GGA-PBEsol run on Hf2Ge in I4/mcm, -2.4% biaxial strain in the (001) plane finished: volume per atom = 18 Å³ per atom
GGA-PBEsol run on HfTiN2 in P4/nmm, 2 + 2 superlattice finished: volume per atom = 11 Å³ per atom
r²SCAN+U run on Fe3Hg2O2F7 in #12 finished: volume per atom = 14 Å³ per atom
SevenNet-l3i5 (machine-learned potential) run on TaNbS5 (tantalum niobium sulfide) in #107 (remark: doubtful: it relaxed to a cell whose proportions differ from the given one's by over 8%) finished: volume per atom = 35 Å³ per atom
r²SCAN run on Re2RuB (rhenium ruthenium boride) in #63 finished: volume per atom = 12 Å³ per atom
r²SCAN run on LiYPt2P2 (lithium yttrium platinum phosphide) in #164 finished: volume per atom = 16 Å³ per atom
r²SCAN+rVV10 run on Cs2Ti2BeAs4 (cesium titanium beryllium arsenide) in #132 finished: volume per atom = 28 Å³ per atom
PBE+U run on MgV3Mn4O12 (magnesium vanadium manganese oxide) in #148 finished: volume per atom = 11 Å³ per atom
GGA-PBEsol run on NaCl-type BaTe, (001) biaxial strain, ε = +1% finished: volume per atom = 43 Å³ per atom [lab value: unstrained BaTe (Fm-3m): volume 42.62 Å³/atom (diffraction)]
r²SCAN+rVV10 run on rock-salt PbTe in #225 finished: volume per atom = 34 Å³ per atom [lab value: volume 33.90 Å³/atom (diffraction)]
MACE-MPA-0 (machine-learned potential) run on Pd4Ni3 in R-3m finished: volume per atom = 14 Å³ per atom
GGA-PBE run on CaIn4Sn3 in P4/mmm finished: volume per atom = 27 Å³ per atom
r²SCAN run on LaRe2Si2C in P4/mmm, no spin finished: volume per atom = 16 Å³ per atom
GGA-PBE run on GeSi2O6 in #5 finished: volume per atom = 14 Å³ per atom
r²SCAN run on Ta3VC4 in I4/mmm finished: volume per atom = 11 Å³ per atom
GGA-PBEsol run on ordered Mg0.5Hg0.5S in #115 finished: volume per atom = 24 Å³ per atom
SevenNet-l3i5 (machine-learned potential) run on CaSiO3 in #167 finished: volume per atom = 14 Å³ per atom [lab value: CaSiO3 (P-1): volume 13.26 Å³/atom (diffraction)]
r²SCAN run on VIrSi (vanadium iridium silicide) in #62 finished: volume per atom = 14 Å³ per atom
GGA-PBEsol run on CaThB4C4 in P4/m finished: volume per atom = 11 Å³ per atom
r²SCAN run on intermetallic LiPd6Cd in #123 finished: volume per atom = 15 Å³ per atom
revPBE+D3 run on RbO (rubidium oxide) in #194 (remark: doubtful: it relaxed to a cell whose proportions differ from the given one's by over 8%) finished: volume per atom = 22 Å³ per atom
r²SCAN+rVV10 run on TlCu2Se2 (thallium copper selenide) in #139 finished: volume per atom = 21 Å³ per atom
GGA-PBE run on LiPuSb (lithium plutonium antimonide) in #194 finished: volume per atom = 24 Å³ per atom
r²SCAN run on CuVO2 (copper vanadium oxide) in #166 finished: volume per atom = 11 Å³ per atom